{"compound": "K2BaBr4", "space_group": "I-42d, tetragonal", "method": "hybrid DFT (HSE06)", "calculated E_g^dir [eV]": 5.73}
{"compound": "CsCaThCl7", "space_group": "Cmcm, orthorhombic", "method": "hybrid DFT (HSE06)", "calculated E_g^dir [eV]": 5.17}
{"compound": "Na2PtH6", "space_group": "Fm-3m, cubic", "method": "hybrid DFT (HSE06)", "calculated E_g^dir [eV]": 5.45}
{"compound": "LiCuTe", "space_group": "F-43m, cubic", "method": "hybrid DFT (HSE06)", "calculated E_g^dir [eV]": 2.25}
{"compound": "Rb3SeS2", "space_group": "P31m, trigonal", "method": "hybrid DFT (HSE06)", "calculated E_g^dir [eV]": 2.49}
{"compound": "SrUO4", "space_group": "Cmmm", "method": "DFT (r2SCAN)", "calculated E_g^dir [eV]": 2.32}
{"compound": "YAlAc2O6", "space_group": "Fm-3m", "method": "hybrid DFT (HSE06)", "calculated E_g^dir [eV]": 4.89}
{"compound": "PtSO4", "space_group": "P42/m, tetragonal", "method": "hybrid DFT (HSE06)", "calculated E_g^dir [eV]": 4.39}
{"compound": "Rb2Tl2I5Br3", "space_group": "P4mm, tetragonal", "method": "hybrid DFT (HSE06)", "calculated E_g^dir [eV]": 2.78}
{"compound": "LiPaO3", "space_group": "Cmcm", "method": "hybrid DFT (HSE06)", "calculated E_g^dir [eV]": 4.48}
{"compound": "BaCu4Se3", "space_group": "Cmcm", "method": "hybrid DFT (HSE06)", "calculated E_g^dir [eV]": 1.60}
{"compound": "Zn4TiSnO8", "space_group": "Pmc21, orthorhombic", "method": "PBE0", "calculated E_g^dir [eV]": 4.16, "calculated band gap with SOC [eV]": 4.15, "D_calc [g/cm³]": 5.87}
{"compound": "LiLuO2", "space_group": "R-3m, rhombohedral", "method": "PBE0", "calculated E_g^dir [eV]": 7.04, "D_calc [g/cm³]": 7.66, "energy relative to competing phases [meV/atom]": 89}
{"compound": "NaAlSiS4", "space_group": "I-4", "method": "DFT (PBE)", "calculated E_g^dir [eV]": 3.91}
{"compound": "Tl3Ge2F11", "space_group": "I4/mmm", "method": "hybrid DFT (HSE06)", "calculated E_g^dir [eV]": 6.18}
{"compound": "CaMgAs2O7", "space_group": "C2, monoclinic", "method": "hybrid DFT (HSE06)", "calculated E_g^dir [eV]": 5.55}
{"compound": "TiTcS2Br2", "space_group": "Imm2, orthorhombic", "method": "hybrid DFT (HSE06)", "calculated E_g^dir [eV]": 1.52}
{"compound": "BaWO4", "space_group": "I41/amd, tetragonal", "method": "hybrid DFT (HSE06)", "calculated E_g^dir [eV]": 6.12}
{"compound": "TiOCl", "space_group": "Pmmn, orthorhombic", "method": "r2SCAN+rVV10", "calculated E_g^dir [eV]": 0.33, "experimental value": "band gap 1.8 eV (bulk)"}
{"compound": "NaPbOCl", "space_group": "P4/nmm, tetragonal", "method": "hybrid DFT (HSE06)", "calculated E_g^dir [eV]": 3.42}
{"compound": "Li2Zr2CN2", "space_group": "R-3m, rhombohedral", "method": "hybrid DFT (HSE06)", "calculated E_g^dir [eV]": 1.39}
{"compound": "PbTeO3", "space_group": "R3m, rhombohedral", "method": "hybrid DFT (HSE06)", "calculated E_g^dir [eV]": 4.51, "D_calc [g/cm³]": 5.33, "experimental value": "PbTeO3 (cubic): density 7.39 g/cm³ (directly measured density)"}
{"compound": "Cs2KNaTe2", "space_group": "Cmcm", "method": "hybrid DFT (HSE06)", "calculated E_g^dir [eV]": 2.54}
{"compound": "UO2(SeO4)", "space_group": "P21/c, monoclinic", "method": "HSE06+D3", "calculated E_g^dir [eV]": 4.59, "D_calc [g/cm³]": 5.69, "energy relative to competing phases [meV/atom]": 1}
{"compound": "elpasolite Cs2NaLuCl6", "method": "r2SCAN0", "calculated E_g^dir [eV]": 8.00, "D_calc [g/cm³]": 3.71, "energy relative to competing phases [meV/atom]": -29}
{"compound": "NaVN2", "space_group": "Cmce, orthorhombic", "method": "hybrid DFT (HSE06)", "calculated E_g^dir [eV]": 2.01}
{"compound": "AgPbSF", "space_group": "P4/nmm, tetragonal", "method": "hybrid DFT (HSE06)", "calculated E_g^dir [eV]": 2.63}
{"compound": "CdAs2O6", "space_group": "P-31m, trigonal", "method": "hybrid DFT (HSE06)", "calculated E_g^dir [eV]": 4.64}
{"compound": "K2ZnCH6", "space_group": "Pnma, orthorhombic", "method": "hybrid DFT (HSE06)", "calculated E_g^dir [eV]": 5.44}
{"compound": "KYGeS4", "space_group": "P21", "method": "hybrid DFT (HSE06)", "calculated E_g^dir [eV]": 3.55, "experimental value": "band gap 3.15 eV"}
{"compound": "CsNaCd2S3", "space_group": "R3m", "method": "hybrid DFT (HSE06)", "calculated E_g^dir [eV]": 2.14, "D_calc [g/cm³]": 4.11, "energy relative to competing phases [meV/atom]": 63}
{"compound": "Cs2NiSb2", "space_group": "Cmcm, orthorhombic", "method": "hybrid DFT (HSE06)", "calculated E_g^dir [eV]": 1.43}